DFT results

[r2SCANh] LaTaN3 (space group P21/c): calculated least direct gap = 1.49 eV, calculated band gap with spin-orbit coupling = 1.40 eV, density = 8.83 g/cm³, energy above competing phases = 60 meV/atom
[HSE] Na2CeF6 (space group P321): calculated least direct gap = 4.49 eV
[GGA-PBE] fluorite silicon(IV) oxide: calculated least direct gap = 2.04 eV; vs experiment: SiO2 (P42/mnm): optical gap = 8.75 eV (single crystal, 290 K, optical absorption threshold)
[HSE] CsPt2O3 (space group R-3m): calculated least direct gap = 2.52 eV
[HSE06+D3] AgScP2Se6 (space group P-31c): calculated least direct gap = 2.42 eV, density = 5.00 g/cm³, energy above competing phases = -58 meV/atom
[r²SCAN] mcbirneyite (copper(II) orthovanadate): calculated least direct gap = 1.15 eV
[HSE] caesium hexafluorobismuthate (space group Fm-3m): calculated least direct gap = 5.83 eV
[HSE] BaSrAu4O4 (space group I-4m2): calculated least direct gap = 2.29 eV
[r2SCAN+rVV10] LiPaP2 (space group P21/c): calculated least direct gap = 0.58 eV
[HSE] NaTbHf2O6 (space group Imm2) (remark: 4f levels left out): calculated least direct gap = 5.94 eV
[r2SCAN+U] YCdO2Cl (space group P2/m): calculated least direct gap = 2.98 eV
[HSE] Zn2B2O5 (space group Cm): calculated least direct gap = 5.22 eV
[r2SCANh] CsRu(PO4)2 (space group C2/m): calculated least direct gap = 1.99 eV, density = 3.80 g/cm³
[HSE] YB3O6 (space group P-6m2): calculated least direct gap = 6.06 eV
[r²SCAN] Si3O5(O2) (space group P1): calculated least direct gap = 4.82 eV
[r2SCAN+rVV10] NaTaO3 (space group R-3c): calculated least direct gap = 3.30 eV; vs experiment: NaTaO3 (Pnma): band gap = 3.91 eV
[HSE] RbTlSn2F6 (space group P1): calculated least direct gap = 4.49 eV
[r2SCAN+rVV10] NaAu3S2 (space group Ibam): calculated least direct gap = 1.90 eV
[HSE] Tl2Sr(SeO4)2 (space group R-3m): calculated least direct gap = 5.45 eV
[HSE] Tl2SiS3 (space group P-1): calculated least direct gap = 2.94 eV; vs experiment: band gap = 2.6 eV
[HSE] cubic holmium digermanate (remark: 4f levels left out): calculated least direct gap = 5.39 eV
[HSE] GaAlSb2 (space group R3m): calculated least direct gap = 1.05 eV
[HSE] Bi2(CN2)3 (space group R-3c): calculated least direct gap = 2.92 eV, calculated band gap with spin-orbit coupling = 1.84 eV
[HSE] PIN (space group Cm): calculated least direct gap = 3.71 eV, density = 8.30 g/cm³, energy above competing phases = 28 meV/atom
[r2SCANh] M'-lutetium orthotantalate (space group P2/c): calculated least direct gap = 5.91 eV, calculated band gap with spin-orbit coupling = 5.51 eV, density = 9.81 g/cm³, energy above competing phases = -65 meV/atom; vs experiment: LuTaO4 (phase not stated): density = 9.75 g/cm³
[HSE] Cs2RbBiF6 (space group Fm-3m): calculated least direct gap = 6.29 eV
[HSE] Tl2PbCl6 (space group P21/c): calculated least direct gap = 1.99 eV
[r²SCAN] Ba(N3)Cl (space group P21/m): calculated least direct gap = 4.70 eV
[r2SCAN+U] GdFeO3-type bismuth manganese trioxide: calculated least direct gap = 0.41 eV; vs experiment: BiMnO3 (monoclinic distorted perovskite, C2/c): band gap = 0.9 eV (powder, soft X-ray emission and absorption)
[HSE] Mg2PtO4 (space group Imma): calculated least direct gap = 2.92 eV
[HSE] SnSeS (space group P3m1): calculated least direct gap = 2.18 eV
[HSE] Rb2UTiO6 (space group R3m): calculated least direct gap = 3.53 eV, calculated band gap with spin-orbit coupling = 3.15 eV